Calculated properties

Within r²SCAN+rVV10, MgHg$_{2}$Te$_{3}$(0 1 0) surface (Cc) (terminated by MgHgTe$_{2}$ over MgHgTe$_{2}$, from the bulk band edges) is found to have a surface electron affinity of 4.75 eV.

Y$_{8}$CuAs$_{3}$Te$_{4}$ (R$\bar{3}$m) was studied in r²SCAN+rVV10, where its E$_{coh}$ per atom equals 5.16 eV atom⁻¹, its D$_{calc}$ equals 5.89 g cm⁻³ and its E$_{form}$ (SOC) equals -1.527 eV atom⁻¹.

Within r²SCAN+rVV10 shifted to the HSE06 gap, C$_{16}$H$_{10}$F$_{2}$O$_{3}$ (P$\bar{1}$) is found to have a direct optical absorption onset E$_{onset}$ at 1 μm⁻¹ of 3.31 eV, a calculated onset–gap separation (E$_{onset}$ − E$_{gap}$) of 0.21 eV, a direct optical absorption onset E$_{onset}$ at 10 μm⁻¹ of 3.48 eV, an α$_{dir}$(589 nm) of 0.00 per μm and an ideal PCE at 0.5 μm absorber thickness (direct transitions only) of 2.4 %.

The (001) surface of PtPS (P213) (5.8 Å film) was studied in TM, where its calculated energy band gap equals 0.00 eV.

CuGaTeSe (I212121) was studied in r²SCAN+rVV10, where its enthalpy of formation equals -0.42 eV atom⁻¹.

La2YAl2 (Immm) was studied in r²SCAN, where its reflectance at a wavelength of 450 nm equals 55 %, its reflectance at a wavelength of 550 nm equals 56 %, its reflectance at a wavelength of 633 nm equals 57 % and its reflectance at a wavelength of 650 nm equals 58 %.

AgAlGeO4 (I-4) was studied in r²SCAN, where its powder d$_{eff}$ equals 0.46 pm/V, its maximum SHG coefficient d for parallel pump and harmonic polarizations equals 0.63 pm/V and its Miller's delta equals 0.054 pm/V.

Within r²SCAN+rVV10, a-Al$_{2}$O$_{3}$-Ta$_{2}$O$_{5}$ (27 mol% Ta$_{2}$O$_{5}$, balance Al$_{2}$O$_{3}$) (remark: a learned potential made the glass) is found to have an isochoric specific heat capacity from harmonic phonons at 500 K of 0.604 J/g·K and an isochoric specific heat capacity from harmonic phonons at 600 K of 0.634 J/g·K.

Within r²SCAN+rVV10 shifted to the HSE06 gap, CdTe (I4/m) is found to have a static refractive index n(0) of 2.51, an ion-clamped dielectric constant of 6.29, a refractive index at a wavelength of 589 nm of 2.92, a Δn(λ → ∞) of 0.004, an optical anisotropy Δn (589 nm) of 0.187 and a direct optical absorption onset E$_{onset}$ at 1 μm⁻¹ of 1.80 eV. When CdTe (F-43m) is measured, the electronic permittivity is 7.21. When CdTe (zincblende, F-43m) is measured, the refractive index is 2.6 (infrared).

CaY$_{4}$Bi$_{5}$ (Immm) was studied in r²SCAN+rVV10, where its number of 4d electrons per yttrium atom in filled states equals 1.9, its number of 6s electrons per bismuth atom in filled states equals 1.7, its occupied Bi 6s band centre relative to E$_{F}$ equals -10.19 eV, its number of 6p electrons per bismuth atom in filled states equals 4.0 and its occupied Bi 6p band centre relative to E$_{F}$ equals -1.61 eV.

C2/m CuAl(11-2) on P6/mmm TiB2(10-11) was studied in r²SCAN+rVV10, where its interfacial work of separation equals 3.24 J/m², its minimum atom–atom distance between film and substrate equals 2.00 angstrom and its contact potential equals -0.25 eV.

Within r²SCAN with HSE06 band edges, a H interstitial in NdBi$_{2}$O$_{4}$I (P4/mmm) (in the growth that favours it most) is found to have an E$_{f}$(q = +1, E$_{F}$ = E$_{VBM}$) of -0.76 eV, an E$_{f}$(q = 0, E$_{F}$ = E$_{VBM}$) of 1.28 eV and an E$_{f}$(q = -1, E$_{F}$ = E$_{VBM}$) of 3.50 eV.

The (0001) surface of V2PdC (R-3m) (ending in Pd over V and, on the other side, ending in V over C) was studied in r²SCAN, where its average surface energy of the two slab faces equals 1.95 J/m² and its isotropic part of the mean tensile surface stress equals 0.5 N/m.

Within r²SCAN+rVV10, hexagonal ScB$_{2}$(0001) on a hexagonal CdS(0001)A substrate (remark: this method failed a lab check: work of separation) is found to have an interfacial work of separation of 2.53 J/m².

Tl2Pb2OsO6 (C2/m) was studied in r²SCAN, where its number of 6p electrons per lead atom in filled states equals 1.0, its occupied Pb 6p band centre relative to E$_{F}$ equals -4.54 eV, its number of 5d electrons per osmium atom in filled states equals 5.2, its occupied Os 5d band centre relative to E$_{F}$ equals -4.98 eV, its number of 2p electrons per oxygen atom in filled states equals 4.9 and its occupied O 2p band centre relative to E$_{F}$ equals -3.98 eV.

Within r²SCAN, BaLaMg17 (R3m) is found to have an orbital-resolved DOS at E$_{F}$ for Ba 5d (eV⁻¹ per Ba atom) of 1.33, an orbital-resolved DOS at E$_{F}$ for La 5d (eV⁻¹ per La atom) of 1.43 and an orbital-resolved DOS at E$_{F}$ for La 4f (eV⁻¹ per La atom) of 0.12.